Computed values

Ba2NdCu2NbO8 [#123]
functional: r2SCAN meta-GGA
remark: 4f levels left out
calculated minimum direct band gap: 1.02 eV

Cs2RbAgBr5 [Cmc21]
functional: r²SCAN+rVV10
average Bader charge of Cs: 0.84 e
average Bader charge of Rb: 0.85 e
average Bader charge of Ag: 0.63 e
average Bader charge of Br: -0.63 e

C5H12CdCl3N [#9]
functional: r²SCAN+rVV10 and r²SCAN
stiffness matrix element C46: -1.1 GPa

Ga3AlP4 [#121], XPS Al 2p signal, reference: aluminium, in space group 225
functional: r2SCAN meta-GGA
binding energy relative to the valence band maximum: 72.55 eV
core-level ΔEb: -0.15 eV
initial-state contribution to the core-level shift: -0.91 eV
final-state contribution to the core-level shift: 0.77 eV

zinc orthotellurate [#148]
functional: r2SCAN meta-GGA
m* of holes parallel to the (001) plane: 2.9 mₑ
hole effective mass along c: 2.3 mₑ

film of ZrRh3 on InP(100)
functional: r²SCAN with HSE06 band edges
remark: this method failed its lab check
n-SBH: 0.39 eV
p-SBH: 0.95 eV

La6As2SbBi2P [C2/m]
functional: BEEF-vdW
remark: doubtful: it includes the strain energy of another functional's geometry
energy of mixing ΔE_mix (reference states: La6As2SbBi3 and La6As2SbP3, both in space group C2/m): 12.85 meV/atom

Nb2Ir2InSb [#122]
functional: r2SCAN meta-GGA
low-frequency dielectric constant: 30.7

LaRhCuAl5 [Imm2]
functional: r2SCAN meta-GGA
volume per atom: 17.9 A^3/atom

SrAgGa3 [#107]
functional: DFT (PBEsol)
bulk elastic modulus: 60 GPa

NbPd4Ge [#15]
functional: r2SCAN meta-GGA
interband imaginary permittivity ε″ at 3 eV: 22
interband imaginary permittivity ε″ at 5 eV: 7.6

AgIr7 [#123], (110)-plane biaxial strain: -1.5%, cell clamped out of plane
functional: r2SCAN meta-GGA
wavenumber of the lowest-lying optical phonon at the Brillouin zone centre (negative if imaginary): 54.01 cm-1

Pt2Cu13 [P-1], (100) surface, 10.6 Å film
functional: SG4
remark: doubtful: it includes the strain energy of another functional's geometry
E_surf: 1.96 J m⁻²

Ca4Al2Si2O11 [#5], point defect H_i
functional: HSE06 hybrid DFT
(-/+) thermodynamic transition level above the valence band edge: 3.92 eV
(-/+) thermodynamic transition level below the conduction band edge: 2.65 eV

K2TlScCl6 [#146]
functional: r²SCAN+rVV10
volume per atom: 30.5 A^3/atom

TiMoReS6, 2D slab
functional: DFT-LDA
density of states within about 0.4 eV of the Fermi energy: 0.197 states/eV per atom

Ca2Rh4InGe3 [#115]
functional: r2SCAN meta-GGA
number of 4s electrons per germanium atom in filled states: 1.4
occupied Ge 4s band center relative to the Fermi level: -9.26 eV
number of 4p electrons per germanium atom in filled states: 2.9
occupied Ge 4p band center relative to the Fermi level: -3.59 eV

LiCl(100) [Fm-3m] grown on ZnAl2S4(100) [Fd-3m]
functional: r²SCAN+rVV10
interfacial work of separation: 0.204 J m⁻²
shortest interfacial contact distance: 2.57 Å
dipole-induced potential shift at the interface: -0.451 eV

orthorhombic-I zirconium dioxide [#61]
functional: an optimally tuned hybrid (PBE-based)
SR exact-exchange weight from optimal tuning: 24.8 %
position variance ⟨r²⟩ − ⟨r⟩² of the tuning Wannier function: 1.10 Å²

Mg2Au3Ag4(100) surface [#12], 8.7 Å thin film
functional: r2SCAN meta-GGA
E_surf: 1.09 J m⁻²

Rh4Ga3Si [#139]
functional: r2SCAN meta-GGA
formation enthalpy: -0.69 eV atom⁻¹

GaAl2Bi3 [#156]
functional: PET-OMat-S (machine-learned potential)
remark: without LO-TO splitting
highest optical phonon frequency at Γ: 278 cm-1

Ca2Mg2Zn [#166]
functional: r2SCAN meta-GGA
Drude plasma energy ħΩ_p: 4.93 eV
Fermi-surface rms average of vF: 6.31 ×10⁵ m/s
product of resistivity and mean free path: 14.0 ×10⁻¹⁶ Ω m²
lowest Drude plasma frequency: 4.13 eV
largest principal value of ωp: 6.24 eV
ρλ product along the best axis: 8.72 ×10⁻¹⁶ Ω m²

α-strontium aluminate, point defect Na_i
functional: the study of a defect (r²SCAN, against HSE06's band edges)
defect formation energy (DFE) with EF at the center of the band gap, under defect-favoring growth conditions: -1.10 eV
formation energy of the interstitial with the Fermi level at midgap, referenced to the pure element: -1.10 eV

LiCrW2O8 [C2/c]
functional: r²SCAN+U
remark: without LO-TO splitting
highest optical phonon frequency at Γ: 920 cm-1

Pb2SeS [#166]
functional: HSE06 hybrid DFT
calculated band gap Eg: 0.82 eV
lab value: PbS0.5Se0.5 (alloy, Fm-3m): band gap = 0.33 eV (300 K)

Rb2TeSe4 [C2/m], electrons
functional: r²SCAN + SOC
remark: The undoped crystal's own electrons and holes change the coefficient by 10 μV/K or more up to 10¹⁸ per cm³ at 900 K, and the second set's often at heavier doping and lower temperature too. Those values hang on the gap, and on giving electrons and holes the same relaxation time. r2SCAN usually makes a gap too narrow. HSE06 gives these bands a gap of 1.62 eV
peak relaxation-time-normalized power factor at 300 K: 14 ×10¹⁰ W/(m K² s)
peak relaxation-time-normalized power factor at 600 K: 41 ×10¹⁰ W/(m K² s)
peak relaxation-time-normalized power factor at 900 K: 64 ×10¹⁰ W/(m K² s)

InGaN2 [#122]
functional: r2SCAN meta-GGA
ρ: 6.62 g cm⁻³
E_compound − E_competing phases: 33 meV/atom
cohesive energy Ec: 4.05 eV atom⁻¹

Sr3AgIn, thin film exposing the (001) face, approximately 11 Å in thickness, {110}-oriented in the parent tetragonal frame, tin in place of the outermost indium
functional: HSE06 hybrid DFT
calculated band gap Eg: 0.00 eV

BaAg8Cd3Zn12Ga8S32 [P1]
functional: r²SCANh
calculated SOC-corrected band gap: 2.66 eV
ρ: 4.46 g cm⁻³
E_compound − E_competing phases: 30 meV/atom

TlRbLi2Te2 [P4mm]
functional: MACE-MPA-0 (machine-learned potential)
volume per atom: 32.1 A^3/atom

PbBiO2(NO3) [#8]
functional: r²SCAN+rVV10
convex hull distance ΔE_hull: 0.0 meV/atom
cohesive energy Ec: 4.11 eV atom⁻¹
ρ: 7.41 g cm⁻³
formation energy with SOC: -0.928 eV atom⁻¹